According to r2SCAN, the (100) face of sulvanite-type Cu3VSe4 has an E_vac − E_VBM of 4.50 eV.
According to r2SCAN, the (01-18) surface of CuPt-ordered InGaP2 (space group R3m) (ending in P over InGaP, from the bulk band edges) has an E_vac − E_VBM of 5.38 eV.
At the MS2 level, a 2D sheet of ZrS2 (space group R-3m) (3 layers) shows an E_vac − E_VBM of 6.71 eV. Experimentally, ZrS2 (P-3m1) has a surface ionisation energy of 6.9 eV (single crystal, (001) face, photoemission threshold).
At the HSE06 level, the (01-12) face of In2S3 (space group R-3c) (top layer S, then In, from the bulk band edges) shows an E_vac − E_VBM of 6.75 eV.
At the r2SCAN level, the (001) face of CaYAgS3 (space group P21/m) (8.8 Å film) shows an E_vac − E_VBM of 5.32 eV.
At the HSE06 level, the (101) surface of C14H28CoN2O12 (space group P-1) (ending in H (out of 3 H) over H (out of C2H), O (out of C2O), H3O2 (out of H5NO2) and HO, from the bulk band edges) shows an E_vac − E_VBM of 6.77 eV.
At the r2SCAN level, the (001) face of CuAu-ordered GaAs0.5P0.5 (top layer half a plane of Ga, then P, from the bulk band edges) shows an E_vac − E_VBM of 4.98 eV.
According to r²SCAN+rVV10, the (110) face of (SF6)(F2) (space group C2/c) has an E_vac − E_VBM of 9.68 eV.
At the r²SCAN+rVV10 level, the (130) surface of AgZnInTe3 (space group C2221) shows an E_vac − E_VBM of 5.33 eV.
According to r2SCAN, the (11-20) face of CaY4ReIr2AlH24 (space group P3m1) has an E_vac − E_VBM of 4.49 eV.
At the mTASK level, a 2D sheet of Te2As2Se (space group R-3m) (3 layers) shows an E_vac − E_VBM of 4.51 eV.
At the HSE06 level, the (010) face of BaMoO4 (space group C2/m) (top layer half a plane of O, then Ba, Mo (out of MoO2), 2 O (out of MoO2), half a plane of O and Ba2Mo2O4, from the bulk band edges) shows an E_vac − E_VBM of 8.02 eV.
At the HSE06 level, the (0001) face of PtSe2 (space group R-3m) (top layer Se, then Pt, from the bulk band edges) shows an E_vac − E_VBM of 5.40 eV.
According to HSE06, the (101) surface of Hf2Pt2InSb (space group I-42d) (ending in half a plane of Pt over HfSb, from the bulk band edges) has an E_vac − E_VBM of 4.43 eV.
According to r2SCAN, the (110) face of Sr2PdO3 (space group Immm) (top layer O, then Sr2PdO2, from the bulk band edges) has an E_vac − E_VBM of 5.05 eV.
At the r2SCAN level, the (102) face of BaZnPF (space group P4/nmm) shows an E_vac − E_VBM of 3.46 eV.